Computed values

| Crystal | Space group | System | experiment | Method | Remark | Result |
|---|---|---|---|---|---|---|
| trigonal Ba3InSb2O9 | No. 164 | neutral vacancy on the oxygen sublattice (V_O) (next to 1 In and 1 Sb), 45-atom cell | - | DFT-PBEsol | - | density of states within about 0.4 eV of the Fermi level 0.063 states/eV per atom |
| TaCr2 | Fd-3m | - | TaCr2 (P63/mmc): volume = 14.11 Å³/atom (diffraction) | BEEF-vdW | - | volume 13.9 Å³ per atom |
| tetragonal Ca2Au2Al6Si3 | No. 107 | - | - | DFT-r2SCAN | - | elastic constant (C11) 121 GPa; elastic constant (C12) 62.4 GPa; elastic constant (C13) 70.6 GPa; elastic constant (C33) 137 GPa; elastic constant (C44) 45.3 GPa; elastic constant (C66) 33.8 GPa |
| cubic SiO2 | No. 217 | - | - | DFT-r2SCAN | signs depend on the cell's orientation | ions' part of the Pockels coefficient (r41) -0.04 pm/V |
| Fr2Te | P63/mmc | (0001) surface | - | r²SCAN+rVV10 | perhaps lowered by a distortion | surface energy 0.26 J/m² |
| NiNb2O6 | Pbcn | - | - | r²SCAN+U | - | nearest neighbours (Nb–O) 1.81 Å; nearest neighbours (Ni–O) 2.04 Å |
| wurtzite-derived Zn3WN4 | - | hydrogen at an interstitial site (H_i) | - | r²SCAN with HSE06 band edges | - | transition level above valence band (+1/-1) 2.60 eV; transition level below conduction band (+1/-1) 1.25 eV |
| rock salt AgCl | - | - | formation enthalpy = -127.1 kJ/mol (298 K) | r²SCAN+rVV10 | - | formation energy -0.67 eV per atom |